Simulation summary

We ran r2SCAN meta-GGA on pyrargyrite (Ag₃SbS₃) (space group R3c) and found that its energy of formation is -0.21 eV/atom. In experiments on it, the formation enthalpy is -141 kJ/mol (at 298 K, by electromotive force measurements).

When V₃Ca₅LiO₉ (space group P1) is calculated with HSE06 hybrid DFT, the energy of formation is -2.73 eV/atom.

We ran r2SCAN meta-GGA on HgPb₂S₃ (space group I4/mmm) and found that its energy of formation is -0.48 eV/atom.

When CdKRb₂F₆ (space group P2₁/c) is calculated with r2SCAN meta-GGA, the energy of formation is -2.54 eV/atom.

We ran r2SCAN+rVV10 on C₆H₁₄CuN₈O₁₀ (space group P1̄) and found that its energy of formation is -0.50 eV/atom.

We ran B3LYP on Nb₂K₄S₁₁ (space group Pca2₁) and found that its energy of formation is -1.08 eV/atom.

When L12 IrMn₃ is calculated with optB88-vdW, the energy of formation is -0.21 eV/atom.

We ran r2SCAN meta-GGA on Al₅Au₃La₂ (space group Ibam) and found that its energy of formation is -0.78 eV/atom.